TaNiRhZn [#119] | r²SCAN | atomic volume 13.7 Å3/atom
cubic antiperovskite Ca<sub>3</sub>PN | r²SCAN+rVV10 | atomic volume 20.6 Å3/atom; vs expt.: volume 21.16 Å³/atom (diffraction)
Cu2ScAlO4 [R-3m], 1 + 1 superlattice | BLYP | atomic volume 12.1 Å3/atom
PbFCl-type BaBrF | r²SCAN+rVV10 | atomic volume 24.9 Å3/atom; vs expt.: volume 25.20 Å³/atom (diffraction)
B<sub>2</sub>H<sub>6</sub> [#14] | r²SCAN+rVV10 | atomic volume 8.7 Å3/atom; vs expt.: volume 9.92 Å³/atom (diffraction)
SrZnO<sub>2</sub> [#62] | r²SCAN | atomic volume 13.7 Å3/atom; vs expt.: volume 13.90 Å³/atom (diffraction)
TlAg2MoCl8 [P-1] | r²SCAN+U+rVV10 | atomic volume 24.7 Å3/atom
Mg<sub>2</sub>GeTe<sub>4</sub> [#121] | HSE | atomic volume 35.3 Å3/atom
B<sub>3</sub>N<sub>2</sub>P [#155] | GFN1-xTB (tight binding) | atomic volume 12.0 Å3/atom
Y<sub>2</sub>CuGe [#38] | GGA-PBEsol | atomic volume 21.8 Å3/atom
Cu<sub>4</sub>Cd<sub>2</sub>HfSnS<sub>8</sub> [#38], -0.8% uniaxial strain along [100] | PET-MAD-S 1.6+D3(BJ) (machine-learned potential) | atomic volume 20.7 Å3/atom
natisite-type Li<sub>2</sub>TiGeO<sub>5</sub> | r²SCAN | atomic volume 10.7 Å3/atom
BeCd4SSe4 [Imm2] | r²SCAN | atomic volume 25.5 Å3/atom
InAl2GaAsBi3 [Pm], at 3 GPa | Hartree-Fock | atomic volume 30.0 Å3/atom
α-Hf, +1% biaxial strain in the (10-10) plane | TPSS | atomic volume 22.2 Å3/atom; vs expt.: unstrained Hf (P63/mmc): volume 22.35 Å³/atom (diffraction)
TaRePtZn [#216] | r²SCAN | atomic volume 15.3 Å3/atom